Ca3Zn4In2 in C2/m, no. 12 / r2SCAN meta-GGA / 400–700 nm absorption cross section per volume of a sphere in water in the small-particle limit 28 μm²/μm³ / 700–1350 nm absorption cross section per volume of a sphere in water in the small-particle limit 4.2 μm²/μm³
HfSnO4 in I4_1/amd, no. 141 / r2SCAN meta-GGA (remark: doubtful) / directionally averaged hole effective mass (harmonic mean) 1.640 m0
In2SiF6 in Fm-3m, no. 225 / r2SCAN meta-GGA / E_form -2.73 eV per atom
L10 FeNi in P4/mmm, no. 123 / r2SCAN meta-GGA / percentage change in lattice constant a for a volume change of 1% 0.37 / % change in c per 1% change in cell volume 0.26
Tb4Mg3Co2 in P2/m, no. 10 / r2SCAN meta-GGA / shortest Co–Co distance 2.32 angstrom / minimum Tb–Co interatomic distance 2.72 angstrom / minimum Mg–Co interatomic distance 3.08 angstrom / shortest Mg–Mg distance 3.13 angstrom
Na4Dy3TmSe8 in R-3m / r²SCAN+rVV10 / minimum Tm–Se interatomic distance 2.83 angstrom / minimum Dy–Se interatomic distance 2.85 angstrom / minimum Na–Se interatomic distance 2.99 angstrom
K4ThO4 in C2/m, no. 12 / r2SCAN meta-GGA / mh* (17° from c*) 2.8 m0 / m*h,b 20 m0 / effective hole mass along a direction 17° from the a axis 39 m0
YRhAu2 in P4/mmm, no. 123 / r2SCAN meta-GGA / K0 142 GPa
Ba2CuGe in R3m, no. 160 / r²SCAN+rVV10 / energy of cohesion 3.56 eV per atom / density 4.55 g/cm^3
CuAlSeS in I2_12_12_1, no. 24, Mg at the Cu position (Mg_{Cu}) / r²SCAN with HSE06 band edges / (-1/+1) defect level above the top of the valence band 2.47 eV / (-1/+1) defect level below the bottom of the conduction band 0.15 eV
Cs2TlVI6 in C2/m, no. 12 / r²SCAN+U+rVV10 / electron effective mass m* 7.20 m0
Ir(001) bonded to zircon-structured HfSiO4(100) / r²SCAN+rVV10 / equilibrium interface separation deq 1.93 angstrom
TaS2 in R-3m, no. 166, Ge at the S position (Ge_{S}) (site 1 of 2), 6.25% Ge / HISS / mean density of states in a window of roughly ±0.4 eV centred on EF 0.345 states/eV per atom
PbZrTiSnO6 in R3m, no. 160 / r2SCAN meta-GGA / E_form -2.58 eV per atom
CaV2O6 in C2/m, Mo on V's site / HSE06 hybrid DFT / (0/+1) defect level above the top of the valence band 3.47 eV / (0/+1) defect level below the bottom of the conduction band 1.04 eV
ZrPdAs2 in P4/nmm, no. 129 / r2SCAN meta-GGA / 400–700 nm absorption cross section per volume of a sphere in water in the small-particle limit 14 μm²/μm³ / 700–1350 nm absorption cross section per volume of a sphere in water in the small-particle limit 3.7 μm²/μm³
LuV2Al20 in Fd-3m, no. 227 / r2SCAN meta-GGA / cell volume per atom 16.1 Å^3/atom [experimental value: volume 16.61 Å³/atom (diffraction)]
Hf6Pt7Al16 in Fm-3m, no. 225 / r2SCAN meta-GGA / orientation-averaged linear expansion coefficient α(300 K) 8.9 ppm/°C / mean αL (300–1000 K) 9.5 ppm/°C / fully quasi-harmonic thermal expansion coefficient at 300 K 9.3 ppm/°C / Gruneisen constant at 300 K 1.79 / thermal pressure coefficient at 300 K 4.2 MPa/K / ZPE-induced relative change in equilibrium volume 0.44 % of volume
ordered AlSb0.5As0.5 in I-42d, no. 122, holes / r²SCAN+SOC / S at carrier concentration 1e+18 cm⁻³ and T = 600 K 582 μV/K / S at carrier concentration 1e+19 cm⁻³ and T = 600 K 386 μV/K / S at carrier concentration 1e+20 cm⁻³ and T = 600 K 205 μV/K / S at carrier concentration 1e+21 cm⁻³ and T = 600 K 82 μV/K
CuMg2InS4 in I-42m, no. 121 / r2SCAN meta-GGA / conduction-band Fröhlich electron–phonon coupling constant 0.507 / polaronic binding energy of a conduction electron 22 meV / conduction-band polaron mass 0.25 m0 / hole polaron coupling constant (Froehlich alpha) 1.54 / E_bind of the hole polaron 68 meV
TiSb2 in Pnma / r2SCAN meta-GGA / zz component of the Ti electric-field-gradient tensor in its principal axis system -2.62 ×10²¹ V/m² / η of the EFG at Ti 0.27 / unsigned quadrupole coupling constant (QCC) of Ti 15.7 MHz / highest NQR transition frequency for Ti 3.33 MHz
InAs1−xPx (x = 0.75)/AlxGa1−xSb (x = 0.25), coherently strained to (001)-oriented Al0.25Ga0.75Sb / HSE06+SOC / Ec(Al0.25Ga0.75Sb) - Ec(InAs0.25P0.75) 0.720 eV / Ev(InAs0.25P0.75) - Ev(Al0.25Ga0.75Sb) -0.588 eV / computed band gap Eg of InAs0.25P0.75 0.740 eV / computed band gap Eg of Al0.25Ga0.75Sb 0.872 eV
Ti3MoGa in Cmcm, no. 63 / r2SCAN meta-GGA / plasma frequency 2.47 eV / root-mean-square Fermi velocity 1.92 ×10⁵ m/s / ρλ 17.7 ×10⁻¹⁶ Ω m² / lowest Drude plasma frequency 2.03 eV / largest principal plasma frequency 2.72 eV / resistivity scaling figure of merit ρλ for the best axis 15.7 ×10⁻¹⁶ Ω m²
Sc2MgRh5Si2 in P4/mbm, no. 127 / r2SCAN meta-GGA / average Bader volume per Sc atom 10.6 Å³ / average Bader volume per Mg atom 5.5 Å³ / average Bader volume per Rh atom 21.3 Å³ / average Bader volume per Si atom 9.9 Å³